Simulation summary

crystal, space group, system, theory, remark, result, expt.
triclinic PaBr3, "P-1, #2", -, HSE06, -, calculated Eg (monolayer) 1.16 eV, -
monoclinic C6H10Cl4CuN8, "P21/c, #14", -, r2SCAN+rVV10, -, closest C–H contact distance 1.08 Å; nearest-neighbour N–N distance 1.29 Å; closest C–N contact distance 1.32 Å; closest C–Cl contact distance 1.79 Å; closest Cu–N contact distance 1.97 Å; closest Cu–Cl contact distance 2.31 Å, -
orthorhombic SrCo3(PO4)3, "Imma, #74", -, r2SCAN+U, -, electron effective mass 2.50 m_e, -
orthorhombic LaYZr2O7, "Imma, #74", -, r²SCAN, -, closest Zr–O contact distance 2.09 Å; closest Y–O contact distance 2.24 Å; closest La–O contact distance 2.38 Å, -
rhombohedral CaMo3P, "R-3m, #166", -, r²SCAN, -, volume 18.9 Å3/atom, -
monoclinic Na3PuCl8, "P2, #3", -, r2SCAN+rVV10, -, electron effective mass along [101] 22 m_e, -
monoclinic AgZnPdF6, "C2/c, #15", -, r²SCAN, -, energy above the hull (EAH) 53 meV per atom; atomization energy per atom 3.29 eV per atom; theoretical density 5.16 g/cc, -
orthorhombic ZnPtRh2O6, "Cmmm, #65", -, r²SCAN, -, Pt atomic magnetic moment μ(Pt) 0.15 Bohr magnetons; Rh atomic magnetic moment μ(Rh) 0.32 Bohr magnetons, -
orthorhombic Y3Au5Al6, "Pmmn, #59", -, r²SCAN, -, electronic density of states at the Fermi level N(EF) 0.38 per eV per atom, -
InTe, R3m, "I on Te's site, site 3a at 0 0 0.49", r2SCAN+rVV10 with HSE06 band edges, -, "E_ZPL (hole capture, initial charge -1) 0.55 eV; classical activation energy for non-radiative capture of a hole by the defect with charge -1 0.02 eV", -
orthorhombic Ca4Pd, "Ibam, #72", -, r²SCAN, -, unscreened Drude plasma energy 3.24 eV; lowest bare plasma energy over all polarisations 2.77 eV; lowest plasmon excitation energy 8.51 eV; plasmonic quality factor −ε1/ε2 at 633 nm 2.4; solar absorptance αs (opaque) 26 %; T_lum (film thickness 10 nm) 67 %, -
MgTiO3(10-14)/Lu2O3(110), -, -, r2SCAN+rVV10 with HSE06 band edges, -, hole barrier from MgTiO3 into Lu2O3 -0.933 eV; electron barrier from Lu2O3 into MgTiO3 -1.38 eV, -
tetragonal In2TeS2, "I41md, #109", -, r2SCAN and r2SCAN+rVV10, -, n (E ⊥ c) 2.372; nc 2.311, -
PSeCl, R3m, -, PET-OMAD-S+D3(BJ) (machine-learned potential), -, isotropic shear modulus μ (Hill approximation) 18.75 GPa; VRH-averaged elastic modulus E 47.65 GPa; elastic stiffness constant C11 84.49 GPa; elastic stiffness constant C12 32.51 GPa; elastic stiffness constant C13 15.08 GPa; elastic stiffness constant C33 42.40 GPa, -
HfPd2Ga2, Pmmn, -, r²SCAN, -, avg. Im ε_inter for λ from 800 to 2500 nm 41, -
monoclinic calcium pyroborate, "P21/c, #14", -, r²SCAN, -, pressure coefficient of the band gap dE_g/dP 72.0 meV/GPa; calculated volume deformation potential of the band gap aV -6.15 eV; calculated dE_g^dir/d ln V -6.15 eV; bulk modulus 85.5 GPa, -
ZrTiMoRh, P4mm, -, r²SCAN, -, second-order elastic constant C11 223 GPa; second-order elastic constant C12 189 GPa; second-order elastic constant C13 121 GPa; second-order elastic constant C33 297 GPa; second-order elastic constant C44 49.4 GPa; second-order elastic constant C66 56.0 GPa, -
triclinic Li3B7O12, "P-1, #2", -, r²SCAN, without LO-TO splitting, highest optical phonon frequency at Γ 1503 cm-1, -
bcc Fe, Im-3m, -1.6% uniaxial strain along [111], LDA, -, volume 10.4 Å3/atom, "unstrained Fe (Im-3m): volume 11.76 Å³/atom (298 K, diffraction)"
monoclinic K2Y4Cu4Se9(001) surface, "C2/m, #12", "terminated by Se over KCu, from the bulk band edges", r²SCAN, -, valence band maximum below the vacuum level 4.20 eV, -
tetragonal Y4MgAu5, "P4/mmm, #123", -, r²SCAN, -, Vzz at the Mg nucleus -0.14 ×10²¹ V/m²; ηQ(Mg) 0.00; absolute value of the nuclear quadrupole coupling constant of magnesium 0.677 MHz; highest nuclear quadrupole resonance frequency of magnesium 0.203 MHz, -
Au4Sn2GeBi, I4/mmm, -, r²SCAN, -, heat of formation 0.02 eV per atom, -
Ca2TaPt4Ga3, P-4m2, -, r²SCAN, -, "ωp 2.34 eV; vF,rms 2.85 ×10⁵ m/s; λ × ρ0 27.6 ×10⁻¹⁶ Ω m²; minimum plasma energy ħω_p 1.23 eV; ħω_p (max) 2.73 eV; figure of merit ρλ along the optimal transport axis 20.1 ×10⁻¹⁶ Ω m²", -
trigonal GaB7N8, "P3m1, #156", -, HSE12, -, calculated band gap 6.67 eV, -